Computed values

[rVV10] C32H22O2 in P21/c (remark: doubtful: the cell isn't fully relaxed): V/N = 9.4 A^3/atom; vs experiment: volume = 9.72 Å³/atom (93 K, diffraction)
[DFT-r2SCAN] lanthanum palladium antimonide LaPd4Sb2 in P42/mnm: V/N = 20.0 A^3/atom
[DFT-PBEsol] CaFeC in P4/nmm: V/N = 15.6 A^3/atom
[optB86b-vdW] AgAl5 intermetallic in C2/m: V/N = 16.6 A^3/atom
[DFT-PBEsol] calcium iridium ruthenium germanide CaIrRuGe2 in I-4m2: V/N = 17.7 A^3/atom
[SOGGA] Al1 In1 P1 Sb1 in R3m, uniaxially strained by +2.4% along [1-100]: V/N = 27.1 A^3/atom
[r2SCAN+rVV10] As1 Ga1 O4 in P2/c: V/N = 13.0 A^3/atom; vs experiment: As1 Ga1 O4 (P3121): volume = 13.63 Å³/atom (293 K, diffraction)
[DFT-PBEsol] zirconium titanium nitride ZrTi3N4 in Pmmm: V/N = 10.0 A^3/atom
[DFT-HSE06] kesterite Cu2ZnGeS4: V/N = 18.9 A^3/atom
[HSE06+D3] HgPtCl6 in C2/m, +3% uniaxial strain along [001]: V/N = 25.9 A^3/atom
[DFT-r2SCAN] HfCdZn4 intermetallic in P4/mmm: V/N = 16.4 A^3/atom
[r2SCAN+rVV10] thallium lead telluride Tl2Pb2Te3 in R-3m: V/N = 35.2 A^3/atom
[r2SCAN+rVV10] Fr1 Li1 Po2 Zn1 in I-4m2: V/N = 33.7 A^3/atom
[DFT-r2SCAN] N1 O2 Ti6 in Pnnm: V/N = 12.1 A^3/atom
[optB86b-vdW] Ag5IO6 in R-3c: V/N = 13.7 A^3/atom; vs experiment: volume = 13.63 Å³/atom (diffraction)
[r2SCAN+rVV10] zirconium titanium telluride Zr4TiTe8 in R-3m: V/N = 28.6 A^3/atom